Calculated properties

DFT-r2SCAN gives Zr$_2$Co$_2$Al (space group #65) a Zr-site V$_{zz}$ of 2.19 ×10²¹ V/m², an asymmetry parameter of the electric field gradient at Zr of 0.74, a Zr quadrupolar coupling constant C$_Q$ (absolute value) of 9.33 MHz, a highest nuclear quadrupole resonance frequency of zirconium of 2.58 MHz, a Co-site V$_{zz}$ of 6.92 ×10²¹ V/m² and an asymmetry parameter of the electric field gradient at Co of 0.65.
DFT-r2SCAN predicts that CuAu$_6$Zn$_3$ (space group #11) has a Cu-site V$_{zz}$ of 1.18 ×10²¹ V/m², an asymmetry parameter of the electric field gradient at Cu of 0.70, a Cu quadrupolar coupling constant C$_Q$ (absolute value) of 6.27 MHz and a highest nuclear quadrupole resonance frequency of copper of 3.39 MHz.
DFT-r2SCAN gives La$_5$Sn$_2$C$_2$ (space group #55) a net magnetic moment μ of 0.00 μB per atom.
r2SCAN+U+rVV10 predicts that Co(H$_2$PO$_4$)$_2$·2H$_2$O (space group #14) has an average spin moment m$_s$ per Co site including the moments it induces of 3 μ_B.
r2SCAN+rVV10 with HSE06 band edges predicts that Ca on Cs's site in CsOH·3H2O (space group P21/c) (in the growth that favours it most) has a formation energy in the +1 charge state with the Fermi level at the valence band maximum of -1.91 eV and a formation energy in the 0 charge state with the Fermi level at the valence band maximum of 3.81 eV.
DFT-r2SCAN gives CuNiSnS$_4$ (space group #74) a product of resistivity and electron mean free path along the least favourable axis of 62.4 ×10⁻¹⁶ Ω m² and a current spin polarisation P of 100 %.
DFT-r2SCAN predicts that VMo$_2$Cr$_6$ (space group #12) has a Mo quadrupolar coupling constant C$_Q$ (absolute value) of 0.792 MHz and a highest nuclear quadrupole resonance frequency of molybdenum of 0.230 MHz.
DFT-PBEsol predicts that Te-site Sb in YAsTe (space group #62) (1 in 8) (remark: doubtful) has a substitution energy E$_{sub}$ of 1.31 eV.
DFT-r2SCAN predicts that sphalerite-type CdTe (+1.6% uniaxial strain along [110]) has a frequency of the lowest Γ-point optical mode (negative values denote imaginary frequencies) of 133.8 1/cm.
DFT-r2SCAN predicts that 9R-BaRuO3 (space group R-3m) has a net magnetic moment μ of 0.13 μB per atom. Measurements on BaRuO3 (3C cubic perovskite, Pm-3m) find a saturation moment per atom of 0.16 μB.
DFT-r2SCAN predicts that alpha-Cs2MoO4 (space group Pnma) has a highest longitudinal-optic (LO) polar mode frequency of 908 1/cm.
r2SCAN+rVV10 with HSE06 band edges gives antisite In on the Bi sublattice in Bi$_4$In$_2$S$_9$ (space group #165) (site 4d at 1/3 2/3 0.31, in the growth that favours it most) (remark: further charges may be stable) a formation energy with the Fermi level at midgap of -0.05 eV.